Crystal	Space group	Case	Method	Remark	Result	expt.
CsHgFCl2	P21/m	(010) surface, 9.0 Å film	sX-LDA	doubtful: the cells may differ in a second way, such as a distortion that only some of them made, so their differences needn't come from the stated change	theoretical smallest direct gap 3.960 eV	-
Y3NiHfN5	Cm	-	r2SCAN meta-GGA	-	energy of formation -1.62 eV per atom	-
YZr4C4O	I4/m	-	r2SCAN meta-GGA	-	shear modulus 159 GPa; Young's modulus 379 GPa	-
FrCs3I4	Cmmm	-	N12	doubtful	hole mass (harmonic mean over directions) 1.352 m_e	-
Rh6Zn5Sb	Immm	-	r2SCAN meta-GGA	-	nearest neighbours (Rh–Zn) 2.56 Å; nearest neighbours (Rh–Sb) 2.61 Å	-
OsIr2	Immm	-	r2SCAN meta-GGA	-	bulk modulus 397 GPa	-
CsSb(PO4)2	P-3	electrons	HSE06 + spin-orbit coupling	-	Seebeck coefficient at 300 K (doping 1e+18 per cm³) -501 μV/K; Seebeck coefficient at 300 K (doping 1e+19 per cm³) -306 μV/K; Seebeck coefficient at 300 K (doping 1e+20 per cm³) -133 μV/K; Seebeck coefficient at 300 K (doping 1e+21 per cm³) -26 μV/K	-
CaCuGe3	P2/m	-	r2SCAN meta-GGA	-	nearest neighbours (Cu–Ge) 2.36 Å; nearest neighbours (Ge–Ge) 2.46 Å; nearest neighbours (Ca–Ge) 3.07 Å	-
CsFeI3	C2/c	-	r²SCAN+U+rVV10	-	gap slope with pressure -57.9 meV/GPa; theoretical gap slope with log volume 0.92 eV; theoretical least direct gap slope with log volume 0.70 eV; log moment slope with log volume 0.05; hydrostatic bulk modulus 16.0 GPa	-
Sc2CoPd	P4/mmm	-	r2SCAN meta-GGA	-	nearest neighbours (Sc–Co) 2.74 Å; nearest neighbours (Sc–Pd) 2.84 Å	-
LaNi2As2	I4/mmm	-	r2SCAN meta-GGA	-	mean Bader basin volume (La) 21.0 Å³; mean Bader basin volume (Ni) 12.9 Å³; mean Bader basin volume (As) 19.9 Å³	-
caesium selenocyanate	Pnma	interstitial hydrogen, under the most favorable growth conditions for the defect	r²SCAN+rVV10 with HSE06 band edges	-	formation energy with Fermi level at valence band top (charge +1) 0.02 eV; formation energy with Fermi level at valence band top (charge 0) 1.99 eV; formation energy with Fermi level at valence band top (charge -1) 4.25 eV	-
rock-salt zinc(II) oxide	Fm-3m	uniaxially strained by -0.5% along [001]	HSE06+BSE	-	refractive index at 589 nm with excitons 2.240	unstrained ZnO (zincite, P63mc): refractive index 2.008 (at 589 nm)
ordered Ba0.5Sr0.5Pd	Amm2	-	r2SCAN meta-GGA	-	absorption of a small sphere in water (400 to 700 nm) 21 μm²/μm³; absorption of a small sphere in water (700 to 1350 nm) 7.2 μm²/μm³	-
MnFeRuAs	F-43m	-	r2SCAN meta-GGA	-	net moment 0.00 μB per atom	-
HfTi3	P63/mmc	-	r2SCAN meta-GGA	-	absorption of a small sphere in water (400 to 700 nm) 13 μm²/μm³; absorption of a small sphere in water (700 to 1350 nm) 3.8 μm²/μm³	-
CaTiNi2	P4/mmm	-	r2SCAN meta-GGA	-	resistivity times mean free path along worst axis 17.1 ×10⁻¹⁶ Ω m²	-
ordered Mg0.5Cd0.5Te	Pmn2_1	vacancy on the cadmium sublattice, under the most favorable growth conditions for the defect	r²SCAN+rVV10 with HSE06 band edges	-	formation energy with Fermi level in mid gap 1.25 eV	-
ordered LaSb0.5As0.25P0.25	P2/m	-	r²SCAN+rVV10	-	field gradient Vzz (As) -0.58 ×10²¹ V/m²; field gradient's asymmetry (As) 0.36; quadrupole coupling size (As) 4.36 MHz; highest NQR line (As) 2.23 MHz; field gradient Vzz (P) -0.28 ×10²¹ V/m²; field gradient's asymmetry (P) 0.30	-
P63/mmc Ru(0001) on F-43m GaN(110)	-	-	r²SCAN+rVV10	-	shortest distance across 2.18 Å; interface dipole 0.59 eV	-
Sc10Ga3Ge3	P-62m	-	r2SCAN meta-GGA	-	bulk modulus 83 GPa	-
BZO	I4/mcm	-	GW (G0W0@r²SCAN)	-	theoretical least direct gap 5.20 eV; quasiparticle weight at valence top 0.76; quasiparticle weight at conduction bottom 0.82; theoretical band gap with spin-orbit coupling 5.17 eV; theoretical least direct gap with spin-orbit coupling 5.17 eV	BaZrO3 (cubic perovskite, Pm-3m): smallest direct gap 4.89 eV (UV-visible transmittance); BaZrO3 (perovskite, Pm-3m): band gap 5.0 eV (powder, optical spectroscopy)
ordered Ba2.5Sr1.5CaZn	I4mm	I4mm chemical order, 53% hetero-pairs	DFT (PBEsol)	-	transverse speed of sound in a polycrystal 1.574 km/s; elastic Debye temperature 146.8 K	-
Cs2NbSCl5	I4mm	-	r²SCAN+rVV10	-	energy above hull 0.0 meV/atom; cohesive energy 3.93 eV/atom; density 3.53 g/cm³	-